According to r2SCAN, Zr<sub>3</sub>TaCN<sub>3</sub> [P4/mmm, no. 123] has a crystal density of 8.91 g/cm3, an atomization energy per atom of 7.41 eV per atom and a Fermi-level density of states of 0.32 per eV per atom.

At the r2SCAN level, WMoSi [R3m] shows a heat of formation of 0.3 eV per atom.

According to PBEsol, RbTlO<sub>2</sub> [R-3m, no. 166] has a volume per atom of 17 A^3/atom.

According to r²SCAN+rVV10, Cs<sub>2</sub>TlRhF<sub>6</sub> [Fm-3m, no. 225] has a crystal density of 5.96 g/cm3 and an atomization energy per atom of 3.95 eV per atom.

According to CCSD(T) embedded in MP2, CH<sub>3</sub>NH<sub>2</sub> adsorbed on a Ge–Si dimer of the Si(100) surface under −1% strain has a binding energy for molecular adsorption of 1.23 eV, a H-shift barrier of 0.961 eV, a dissociative binding energy of 2.03 eV and a stabilization of the dissociated state relative to the intact adsorbate of 0.800 eV.

At the PBEsol level, GeSb [Fm-3m] shows a crystal density of 6.86 g/cm3 and a Fermi-level density of states of 0.47 per eV per atom.

At the r²SCAN+rVV10 level, RbSbTe<sub>2</sub> [R-3m, no. 166] shows a minimum directional electron effective mass of 0.13 m0, a heaviest principal electron mass of 1.12 m0, a m*<sub>DOS</sub>,e of 0.24 m0, an interband spacing to the next-higher band at the electron band edge of 0.83 eV, a smallest vertical gap to the next band up among states near the conduction band edge of 0.74 eV and a lowest hole effective mass in any crystal direction of 0.65 m0.

According to PBEsol, Heusler LiAg2Sn [Fm-3m] has a volume per atom of 18 A^3/atom. In the lab, it shows a volume of 17.90 Å³/atom (293 K, diffraction).

At the r2SCAN level, NiMnO(PO<sub>4</sub>) [C2/c, no. 15] shows a net magnetization of 0.2 Bohr magnetons per atom.

At the PBEsol level, a (010)-oriented surface of monoclinic Ge3SSeTe [Cm] (4.0 Å film) shows an E<sub>vac</sub> − E<sub>CBM</sub> of 4.0 eV.

At the r²SCAN+rVV10 level, Ba<sub>2</sub>CuO<sub>2</sub>Cl [R-3m, no. 166] shows a volume per atom of 25 A^3/atom. In the lab, Ba2CuO2Cl (R-3m) shows a volume of 24.99 Å³/atom (diffraction).

According to r2SCAN, CuF<sub>3</sub> [R-3c, no. 167] has a max. AM spin splitting of 0.12 eV and an energy of the lowest non-altermagnetic order relative to the lowest altermagnetic order of 44.6 meV per magnetic atom.

According to r2SCAN, Na<sub>4</sub>P<sub>2</sub>O<sub>7</sub> [P2<sub>1</sub>2<sub>1</sub>2<sub>1</sub>, no. 19] has a high-frequency relative permittivity of 2.22, a frequency of the lowest-lying optical mode of 41 1/cm, a max. Gamma-point phonon frequency (incl. LO/TO splitting) of 1208 1/cm and a dielectric factor 1/ε∞ − 1/ε0 in the Fröhlich coupling of 0.276.

At the HSE06 level, MgCd<sub>2</sub>As<sub>2</sub> [P-3m1, no. 164] shows a net magnetization of 0.0 Bohr magnetons per atom.

At the PBEsol+DMFT at 600 K level, Li<sub>3</sub>CrF<sub>6</sub> [P-4n2, no. 118] shows a magnetic-ion share of the DMFT DOS at the gap edge where that share is smaller (0 if gapless or if a wide band sets the gap) of 86 % and a DMFT lasting moment m averaged over the Cr sites of 2.9 μB.

At the r2SCAN level, YTiTaO6 [Cm] shows a volume per atom of 13 A^3/atom.

At the PBEsol level, NiS [P6<sub>3</sub>/mmc, no. 194] (on the lattice of NiSe) shows a mean density of states in a window of roughly ±0.2 eV centred on E<sub>F</sub> of 0.838 states/eV per atom, a mean Fermi velocity ⟨v<sub>F</sub>⟩ of 3.163 10⁵ m/s, a largest local magnetic moment (spin contribution) of 0.000 μB, a free-carrier plasma energy averaged over all directions of 4.757 eV, an intraband plasma energy for polarisation parallel to the basal plane of 4.153 eV and a c-axis Drude plasma frequency of 5.778 eV. As measured, unstrained NiS (NiAs type, P63/mmc) has an ordered moment of 1.7 μB (for Ni, low-temperature phase, approximate).

At the PBEsol level, SnO<sub>2</sub> [P6<sub>4</sub>22, no. 181] (remark: doubtful) shows a direction-averaged hole mass m<sub>h</sub> (harmonic mean) of 6.417 m0.

At the r2SCAN level, Co<sub>4</sub>MnSe<sub>4</sub> [R3m, no. 160] shows a maximum local moment m<sub>max</sub> of 4.04 μB, a saturation magnetization of 0.32 T and an absolute value of the spin polarization at E<sub>F</sub> of 100 %.

At the r2SCAN level, Sb2(AsO4)(PO4) [P21/m] shows a volume per atom of 15 A^3/atom.

According to r2SCAN, MnFe<sub>2</sub>Co<sub>3</sub> [P-62m, no. 189] has a crystal density of 8.29 g/cm3, an energy above the convex hull of competing phases of 366 meV/atom, an atomization energy per atom of 4.32 eV per atom and a Fermi-level density of states of 0.73 per eV per atom.

According to PET-OMAD-S (machine-learned potential), NiAs-type PtSn [P6<sub>3</sub>/mmc, no. 194] has a Voigt–Reuss–Hill shear modulus of 46.28 GPa, a Hill Young's modulus E<sub>H</sub> of 124.5 GPa, an elastic stiffness constant C<sub>11</sub> of 173.3 GPa, an elastic stiffness constant C<sub>12</sub> of 117.6 GPa, an elastic stiffness constant C<sub>13</sub> of 89.19 GPa and an elastic stiffness constant C<sub>33</sub> of 276.1 GPa.

According to r²SCAN+D3(BJ), CsHgBr<sub>3</sub> [Pm-3m, no. 221] (at 0.5 GPa) has a computed band-gap energy of 0.0 eV. In experiments on CsHgBr3 (trigonal noncentrosymmetric, P32) at ambient pressure, the band gap is 3.0 eV (powder, UV-vis diffuse reflectance).

At the r²SCAN+rVV10 level, PbSeBr6 [R-3] shows a net magnetization of 0.0 Bohr magnetons per atom.

According to HSE06, Zn<sub>3</sub>BeTe<sub>4</sub> [P-43m, no. 215] has a computed band-gap energy of 2.8 eV.

At the r2SCAN level, NaLa(CO<sub>3</sub>)<sub>2</sub> [Pmc2<sub>1</sub>, no. 26] shows a heat of formation of -2.3 eV per atom.

At the PBEsol level, body-centered cubic Nb shows a crystal density of 8.805 g/cm3, a mean NN distance of 2.834 angstrom, an a-axis length of 3.272 angstrom and an average nearest-neighbor distance around Nb (CN = 8) of 2.834 angstrom. As measured, it has a density of 8.57 g/cm³ (bc cubic, 293 K) and a = 3.294 Å.

According to r2SCAN, SrMg2Ir2 [I4/mmm] has a crystal density of 8.18 g/cm3, an energy above the convex hull of competing phases of 76 meV/atom, an atomization energy per atom of 4.18 eV per atom and a Fermi-level density of states of 0.17 per eV per atom.

According to r2SCAN, RbLiGeF<sub>6</sub> [F-43m, no. 216] (remark: without LO-TO splitting) has a highest phonon wavenumber at q = 0 (without LO–TO splitting) of 602 1/cm.

At the PBEsol level, hexagonal Li3Sb [P63/mmc] shows an ε(0) of 12.

At the r2SCAN level, Pd<sub>2</sub>OCl<sub>2</sub> [I4<sub>1</sub>/amd, no. 141] shows a crystal density of 4.97 g/cm3, an energy above the convex hull of competing phases of 26 meV/atom and an atomization energy per atom of 3.32 eV per atom.

According to r2SCAN, TiVRh [I4mm] has a crystal density of 7.69 g/cm3, an energy above the convex hull of competing phases of 88 meV/atom, an atomization energy per atom of 5.42 eV per atom and a Fermi-level density of states of 0.66 per eV per atom.